Calculated properties

crystal & space group & system & theory & remark & result & expt. \\
\hline
CuPbF6 (copper lead fluoride) & P-1, No. 2 & Al on the Cu site, 1 in 4 & r²SCAN+rVV10 & - & total magnetic moment per cell 2 Bohr magnetons; maximum atom-resolved spin moment 0.770 Bohr magnetons & - \\
Ba6Ga2Mg2O30OsSr4Ta2W3 & P3m1, No. 156 & - & r²SCAN+U & - & ε∞ 4.58; lowest optical phonon frequency -82 cm^-1; highest optical phonon frequency for q → 0 including the nonanalytic term 862 cm^-1; maximum refractive index n over all polarization directions 2.18; max. principal BEC of W 7.68 e & - \\
intermetallic EuAuIn2 & Cmcm, No. 63 & - & r²SCAN & - & average Eu Bader charge 1.29 e; average Au Bader charge -1.29 e; average In Bader charge 0.00 e & - \\
Ca3InO (calcium indium oxide) & Pm-3m, No. 221 & - & HSE12s+SOC & - & mean density of states in a window of roughly ±0.2 eV centred on EF 0.506 states/eV per atom & - \\
LaAlTe2 (lanthanum aluminum telluride) & Pm, No. 6 & n-type conduction & HSE06 + SOC & - & peak τ-scaled power factor σS²/τ at 300 K under the constraint abs(S) ≥ 100 μV K⁻¹ 5.3 ×10¹⁰ W/(m K² s); peak τ-scaled power factor σS²/τ at 600 K under the constraint abs(S) ≥ 100 μV K⁻¹ 34 ×10¹⁰ W/(m K² s) & - \\
yttrium oxyorthogermanate & Pnma, No. 62 & n-type conduction & r²SCAN + SOC & - & (S²σ/τ)_max at T = 300 K 2.8 ×10¹⁰ W/(m K² s); (S²σ/τ)_max at T = 600 K 7.5 ×10¹⁰ W/(m K² s); (S²σ/τ)_max at T = 900 K 13 ×10¹⁰ W/(m K² s) & - \\
CaY2ZrO6 & R3 & Ca vacancy & DD-RSH-CAM & - & (4+/3+) defect level above the top of the valence band 0.68 eV; (4+/3+) defect level below the bottom of the conduction band 6.90 eV; (1−/2−) defect level above the top of the valence band 2.59 eV; (1−/2−) defect level below the bottom of the conduction band 4.99 eV & - \\
Ge2O5Sr & C2/c, No. 15 & n-type conduction & HSE06 + SOC & - & thermoelectric power at 900 K and a carrier density of 1e+18 cm⁻³ -502 μV K⁻¹; thermoelectric power at 900 K and a carrier density of 1e+19 cm⁻³ -306 μV K⁻¹; thermoelectric power at 900 K and a carrier density of 1e+20 cm⁻³ -131 μV K⁻¹ & - \\
Co3MnO8 & P63mc & - & r²SCAN+U & - & largest on-site spin moment (sphere-integrated) 2.63 Bohr magnetons; average spin splitting in the highest 1 eV of occupied states 0.012 eV; splitting between spin-up and spin-down bands averaged over the bottom 1 eV of empty states 0.011 eV; min E(other magnetic orders) − min E(altermagnetic orders) 2.1 meV per magnetic atom & - \\
Sr2NiAuN (strontium nickel gold nitride) & P4/mmm, No. 123 & - & r²SCAN & - & ρ × λ (worst axis) 32.1 ×10⁻¹⁶ Ω m² & - \\
non-crystalline Se0.49As0.41Ge0.1 & - & - & r²SCAN+D3 & a learned potential made the glass & computed Eg excluding tail states 1.645 eV & - \\
Br4ORbW & C2/m, No. 12 & - & r²SCAN+U+rVV10 shifted to the HSE06 gap & - & computed absorption onset relative to the band gap 0.38 eV; direct absorption edge (α = 10 μm⁻¹) 2.25 eV; direct optical absorption coefficient α at λ = 589 nm 6.6 per μm; photovoltaic efficiency limit of a 0.5 μm film from direct optical transitions 24.2 % & - \\
alpha-gadolinium sesquisulfide & - & - & r²SCAN & - & Néel transition temperature 11 K; TMF 16 K; Curie-Weiss temperature θCW -17 K; magnon bandwidth 1.5 meV; spin-wave velocity vsw (maximum) 0.43 km s⁻¹; lowest magnon velocity 0.30 km s⁻¹ & Néel temperature = 9.9 K (α), Curie-Weiss temperature = -8 K \\
tungsten tetrachloride & C2/m, No. 12 & neutral Cl vacancy (site 2 of 3), 40-atom cell, Cl-rich & PET-OMat-S (machine-learned potential) & doubtful: it includes the strain energy of another functional's geometry & formation energy E_f 2.75 eV & - \\
Y2Ti3O9 & Pnma & - & r²SCAN shifted to the HSE06 gap & - & n∞ 2.24; ε∞ 5.03; n at 589 nm 2.33; long-wavelength refractive-index anisotropy 0.017; Δn(589 nm) 0.020; V-number 20 & - \\
RuBi4Br2 & I4/m & - & r²SCAN+D3(BJ) & - & computed Eg^dir 0.750 eV & - \\
Cs3CdCl5 (cesium cadmium chloride) & I4/mcm, No. 140 & positive charge carriers (holes) & r²SCAN + SOC & The holes are so heavy that they may hop rather than move in bands, which the calculation assumes & (S²σ/τ)_max at T = 300 K 13 ×10¹⁰ W/(m K² s); (S²σ/τ)_max at T = 600 K 11 ×10¹⁰ W/(m K² s); (S²σ/τ)_max at T = 900 K 9.6 ×10¹⁰ W/(m K² s) & - \\
CaIn2F8 & C2/m & In on Ca's site, in the growth that favours it most & r²SCAN with HSE06 band edges & - & defect formation energy of the +1 charge state for EF at the valence band edge -5.19 eV; defect formation energy of the 0 charge state for EF at the valence band edge 0.85 eV; defect formation energy of the -1 charge state for EF at the valence band edge 6.98 eV & - \\
trigonal dititanium carbide & R-3m, No. 166 & - & LDA & - & enthalpy of formation -0.72 eV/atom & - \\
Ti2Cr4Si5 (titanium chromium silicide) & Ibam, No. 72 & - & r²SCAN & - & enthalpy of formation -0.48 eV/atom & - \\
gillespite-type CrO10Si4Sr & - & - & r²SCAN & - & cell volume per atom 13.6 Å3/atom & volume = 13.50 Å³/atom (diffraction) \\
Pr2Ir3Ge5 & Ibam & - & r²SCAN & - & average Pr Bader charge 1.62 e; average Ir Bader charge -1.15 e; average Ge Bader charge 0.04 e & - \\
BaSn2S5 & Pccn & - & HSEsol & - & computed energy gap 2.58 eV & BaSn2S5 (orthorhombic): band gap = 2.35 eV (single crystal, approximate value) \\
intermetallic MnFe3PtNi3 & Imm2, No. 44 & -0.5% biaxial strain in the (001) plane & r²SCAN & - & mean density of states in a window of roughly ±0.2 eV centred on EF 0.610 states/eV per atom; spin polarisation in the vicinity of the Fermi level -56.19 %; maximum atom-resolved spin moment 3.677 Bohr magnetons; elastic strain energy 0.443 meV atom⁻¹; direction-averaged in-plane stress σip (positive for tension) -1.079 GPa & - \\
Ni2HfSb (nickel hafnium antimonide) & P63/mmc, No. 194 & single strontium impurity atom & r²SCAN & it replaces Hf; with a chemical potential of -1.78 eV for the replaced atom & solution energy relative to the elemental solute -0.02 eV & - \\
K4AgBr5 (potassium silver bromide) & I4, No. 79 & - & r²SCAN+rVV10 & - & enthalpy of formation -1.64 eV/atom & - \\
MgPd2Sb2 (magnesium palladium antimonide) & Pmmn, No. 59 & - & r²SCAN & - & EFG tensor eigenvalue Vzz for Mg 0.58 ×10²¹ V/m²; Mg-site field-gradient asymmetry parameter 0.16; size of the Mg NMR quadrupolar coupling CQ 2.79 MHz; highest Mg NQR frequency 0.834 MHz & - \\
ScGaAlN3 (scandium gallium aluminum nitride) & P-3m1, No. 164 & - & HSE06 & - & computed Eg^dir 2.418 eV & - \\
intermetallic SrPtGa & P63/mmc, No. 194 & - & PBEsol+SOC & - & mean density of states in a window of roughly ±0.2 eV centred on EF 0.586 states/eV per atom & - \\
Sr2Cu2S3 (strontium copper sulfide) & C2/m, No. 12 & - & r²SCAN shifted to the HSE06 gap & - & computed absorption onset relative to the band gap 0.53 eV; direct absorption edge (α = 10 μm⁻¹) 3.00 eV; direct optical absorption coefficient α at λ = 589 nm 0.00 per μm; photovoltaic efficiency limit of a 0.5 μm film from direct optical transitions 10.7 % & - \\
NaTlNpF6 (sodium thallium neptunium fluoride) & P-31c, No. 163 & - & r²SCAN+U & - & magnetization M 0.33 Bohr magnetons per atom & - \\
intermetallic Sr2ZnBi2 & Ibam, No. 72 & - & r²SCAN+rVV10 & - & shear modulus 20.2 GPa; Young's modulus 51.4 GPa; Poisson's ratio 0.27; crystal density 6.60 g/cm3; B 37.1 GPa; universal anisotropy index A^U 0.28 & - \\